DFT results

Calculations on SrCu2ZnAl (space group Imm2, No. 44) with r2SCAN yield a strontium electric field gradient (V_zz) of -1.15 ×10²¹ V/m², an asymmetry parameter of the electric field gradient at Sr of 0.09, an absolute value of the nuclear quadrupole coupling constant of strontium of 8.46 MHz, a highest ν_NQR(Sr) of 1.41 MHz, a zinc electric field gradient (V_zz) of 3.69 ×10²¹ V/m² and an asymmetry parameter of the electric field gradient at Zn of 0.10. Calculations on CeMn4S8 (space group R-3m, No. 166) with r2SCAN yield a N_5d(E_F) of Ce in states/(eV·Ce atom) of 0.12, a N_4f(E_F) of Ce in states/(eV·Ce atom) of 0.81, a N_3d(E_F) of Mn in states/(eV·Mn atom) of 0.45 and a N_3p(E_F) of S in states/(eV·S atom) of 0.32. Calculations on silver(II,III) oxide (space group P21/c, No. 14) with r2SCAN yield a mean Bader basin volume V_Bader of Ag of 14.7 Å³ and a mean Bader basin volume V_Bader of O of 11.8 Å³. Calculations on a crystalline TaTiC2 gate on hafnium oxide, with 4.5 interfacial O atoms per nm² with r2SCAN with HSE06 band edges (remark: a learned potential made the glass; doubtful) yield a Schottky barrier to the valence band of 4.267 eV. Calculations on MgFePd4Ga2 (space group P4/mmm) with r2SCAN yield a bulk modulus B of 149 GPa. With r2SCAN, we obtain for a SrAgP(10-12) slab (space group P63/mmc, No. 194) (top layer AgP, then 2 Sr) a depth of empty surface states below the conduction band minimum of 0.34 eV and a tensile surface stress τ averaged over in-plane directions of 0.0 N/m. Calculations on electrons as charge carriers in Bi3InTa4O16 (space group P1, No. 1) with r2SCAN+SOC yield a (PF/τ)_max (300 K) of 7.3 ×10¹⁰ W/(m K² s), a (PF/τ)_max (600 K) of 10 ×10¹⁰ W/(m K² s) and a (PF/τ)_max (900 K) of 11 ×10¹⁰ W/(m K² s). Calculations on Mg2PtCu (space group Fm-3m, No. 225) with r2SCAN yield a density of states at the Fermi level of 0.30 per eV per atom. With r2SCAN+U+rVV10, we obtain for Rb3Mn2I2Br5 (space group I4/mmm) an average manganese spin moment with its induced spin polarisation included of 5 Bohr magnetons. With r2SCAN+rVV10, we obtain for Cs4PrAc3S8 (space group R-3m, No. 166) an enthalpy of formation of -2.17 eV atom⁻¹. Calculations on the indium oxybromide/arsenene vdW heterojunction with HSE06 with r2SCAN's spin-orbit shift yield a theoretical bandgap of arsenene of 2.12 eV and a theoretical bandgap of InOBr of 3.65 eV. With HSE06, we obtain for copper indium diselenide (110)/zinc tin arsenide (110) (remark: not checked against measurements) a valence band lineup (CuInSe2 measured from ZnSnAs2) of -0.28 eV and a conduction band lineup (CuInSe2 measured from ZnSnAs2) of -0.20 eV. With r2SCAN, we obtain for V3Cr2Ru (space group P4/mmm, No. 123) a C11 of 353 GPa, a C12 of 78.4 GPa, a C13 of 77.2 GPa, a C33 of 375 GPa, a C44 of 70.4 GPa and a C66 of 79.5 GPa. With r2SCAN+U, we obtain for V3O5F (space group P21, No. 4) a N_3d(E_F) of V in states/(eV·V atom) of 0.078, a N_2p(E_F) of O in states/(eV·O atom) of 0.009 and a N_2p(E_F) of F in states/(eV·F atom) of 0.003. Calculations on NaLi2I2Br (space group Cmc21, No. 36) with HSE06 yield a theoretical E_g (direct) of 5.16 eV, a theoretical energy gap including spin-orbit interaction of 4.84 eV and a theoretical SOC-corrected minimum direct gap of 4.84 eV. With r2SCAN+rVV10, we obtain for LiSrBi (space group Pnma) (at 300 K) a κ_ph of 2.6 W/m-K, a monoisotopic lattice thermal conductivity of 2.7 W/m-K, a κ_L at 100 nm grain size of 1.9 W/m-K, a lattice thermal diffusivity α_L of 1.9 mm²/s, an isochoric volumetric heat capacity of 1.37 MJ/(m³ K) and a heat-capacity-weighted relative anharmonic linewidth (% of phonon frequency) of 2.1. Calculations on a Bi3Te4(01-12) slab (space group R-3m, No. 166) (top layer Te, then Te and Bi) with r2SCAN+rVV10 yield an electron work function of 4.36 eV. With r2SCAN, we obtain for ErZnIn (space group P63/mmc, No. 194) an enthalpy of formation of -0.52 eV atom⁻¹. With r2SCAN+rVV10, we obtain for C18H12N2O2Pt (space group P21/c, No. 14) a DOS effective mass m_d* of the conduction band of 6.2 m0, an effective conduction band density of states (300 K) of 3.8e+20 cm⁻³, a ΔE to next CB of 0.00 eV, an effective mass (holes) of 4.4 m0, a hole DOS mass m_dh of 8.4 m0 and a valence band effective density of states N_v at 300 K of 6.1e+20 cm⁻³. Calculations on GaGeAsSe (space group P3m1, No. 156) with r2SCAN+rVV10 yield a monolayer thickness excluding van der Waals radii of 4.69 angstrom, a layer strain upon isolation from the bulk of -0.3 %, an interlayer spacing in the crystal of 7.91 angstrom and a shortest distance between atoms in adjacent layers of 3.90 angstrom. Calculations on PrPmIn2Te4 (space group P2/m, No. 10) with r2SCAN+rVV10 yield a volume of 34.9 A^3/atom. Calculations on Y5Bi4As (space group I4/mmm) with r2SCAN+rVV10 yield a volume of 29.8 A^3/atom. Calculations on pentafluorophenylsilver (space group Cmcm, No. 63) with G0W0+BSE yield a binding energy of the lowest Q = 0 exciton of 1.333 eV, a lowest bright exciton energy of 4.098 eV and a 589 nm refractive index with excitonic contributions included of 1.832. With mBEEF, we obtain for C2H6Br5SeTa (space group Cmc21, No. 36) (remark: doubtful) an effective mass of electrons of 4.18 m0. Calculations on the point defect Va_Rh in Pa3Rh3Sb4 (space group I-43d, No. 220) with r2SCAN with HSE06 band edges (remark: further charges may be stable) yield a charge-state transition level (+/0) referenced to the VBM of 0.56 eV, a charge-state transition level (+/0) under the CBM of 0.35 eV, a charge-state transition level (0/-) referenced to the VBM of 0.62 eV and a charge-state transition level (0/-) under the CBM of 0.29 eV. With PET-MAD-S 1.6 (machine-learned potential), we obtain for Ba2La2Cu2S4TeSe (space group Amm2, No. 38) (remark: doubtful: the cell and its end members may not have kept one structure) a mixing enthalpy with respect to Cmcm BaLaCuS2Se and Cmcm BaLaCuS2Te of 4.874 meV atom⁻¹. With r2SCAN, we obtain for La4CoGa12 (space group Im-3m, No. 229) a magnetic moment per atom of 0.00 μ_B/atom. Calculations on PbMo3(BO3)4 (space group C2, No. 5) with r2SCAN+U yield an effective electron mass in the a direction of 1.4 m0 and an electron effective mass along [010] of 14 m0. Calculations on silver niobate (space group Pbcm, No. 57) with vdW-DF3-opt2 yield a lattice constant a of 5.558 angstrom, a lattice constant b of 5.631 angstrom and a c of 15.606 angstrom. When it is measured, a = 5.547, b = 5.604, c = 15.642 Å (polycrystal, 295 K, on the paper's own axes). Calculations on Ag12NiIn3 (space group P4/mmm, No. 123) (+2.4% uniaxial strain along [001]) with r2SCAN yield a density of states within about 0.4 eV of the Fermi energy of 0.342 states/eV per atom, a strain energy E_s of 1.461 meV atom⁻¹ and a uniaxial stress (tension positive) of 1.202 GPa. Calculations on Pt2CuB (space group Cmcm, No. 63) with r2SCAN yield a shear modulus of 62.6 GPa, a Young's modulus of 172 GPa, a Poisson ratio (ν) of 0.38, a ρ_calc of 15.5 g/cm³, a bulk modulus of 230 GPa and an A^U of 3.7. With r2SCAN+rVV10, we obtain for Cs3Pu3SbS8 (space group R-3m, No. 166) a transport spin polarization P_t of 100 %.